Cl4CuRb2 (#64) / DFT-r2SCAN / K_0 18 GPa
Gd2Mg3Ni2 (#65) / DFT-PBEsol / Drude plasma frequency for carriers of each spin separately 2.6 eV / DOS at E_F per spin channel 0.30 per eV per atom / electron–phonon coupling constant λ for each spin channel 0.33 / transport electron-phonon coupling constant for each spin channel 0.31
Cd5HgS3Te3 (Cm), +1.6% biaxial strain in the (001) plane / DFT-r2SCAN / harmonic average of the effective mass of holes over crystal directions 0.280 m_e / strain-induced change in total energy 2.647 meV per atom / direction-averaged in-plane stress σ_ip (positive for tension) 0.949 GPa
Pt9TiZr2 (#123) / DFT-r2SCAN / ε_1 at 633 nm 20 / imaginary part of the dielectric constant at a wavelength of 633 nm 37
Ca4Bi2O (I4/mmm) / r2SCAN+rVV10 / magnetization M 0.00 Bohr magnetons per atom
MnO5V2 (#63), start: HSE06 / G₀W₀@HSE06 / G0W0 quasiparticle band gap with an HSE06 starting point 4.25 eV / spin-conserving E_g^dir (G0W0/HSE06) 4.25 eV / CBM exchange splitting (G0W0, HSE06 starting point) 0.00 eV / VBM spin splitting (G0W0, HSE06 starting point) 0.00 eV
Co3CuPt2 (#12), -1.5% biaxial strain in the (001) plane / PBEsol+DMFT / calculated band gap 0.00 eV
Ba3In3Sn8 (#71) / DFT-r2SCAN / DOS at E_F 0.37 per eV per atom
Ga2PtY5 (#55) / DFT-r2SCAN / σ_abs/V for a small spherical nanoparticle in water at λ = 400–700 nm 22 μm²/μm³ / σ_abs/V for a small spherical nanoparticle in water at λ = 700–1350 nm 5.8 μm²/μm³
melt-quenched amorphous Ge0.39P0.12Se0.27S0.22 / r2SCAN+rVV10 (remark: a learned potential made the glass; this method failed its lab check; its conductivities tend to be low) / AF thermal conductivity at 100 K 0.176 W m⁻¹ K⁻¹ / AF thermal conductivity at 150 K 0.192 W m⁻¹ K⁻¹ / AF thermal conductivity at 200 K 0.200 W m⁻¹ K⁻¹ / AF thermal conductivity at 250 K 0.203 W m⁻¹ K⁻¹ / AF thermal conductivity at 400 K 0.208 W m⁻¹ K⁻¹ / AF thermal conductivity at 500 K 0.209 W m⁻¹ K⁻¹
C14H16Cl2N2O6 (#2), -1.2% biaxial strain in the (100) plane / PET-MAD-S 1.6+D3(BJ) (machine-learned potential) / mean atomic volume 9.4 A^3/atom; vs lab value: unstrained C14H16Cl2N2O6 (P-1): volume = 9.91 Å³/atom (180 K, diffraction)
tetragonal KNbO3 / DFT-r2SCAN / maximum electronic contribution to the Pockels coefficient 3.18 pm/V
Ca2Br3Cl (P-3m1) / DFT-HSE06 / calculated smallest direct gap 5.95 eV / calculated electronic band gap E_g with SOC included 5.87 eV
CaHCl (001) (P4/nmm)/SnSe (010) (Cmcm) / r2SCAN+rVV10 / W_sep 0.25 J/m² / shortest interatomic distance across the interface 3.42 Å / dipole-induced potential shift at the interface -0.11 eV
AuCl4Ga (#2) / rev-vdW-DF2 / mean atomic volume 27.6 A^3/atom
BeSb2Si (#122) / r2SCAN+rVV10 and r2SCAN / dimensionless Fröhlich coupling strength for electrons 0.027 / electron polaron binding energy E_p 0.78 meV / polaronic electron mass 0.32 m_e / Fröhlich α (holes) 0.026 / E_bind of the hole polaron 0.75 meV / h⁺ polaron eff. mass 0.28 m_e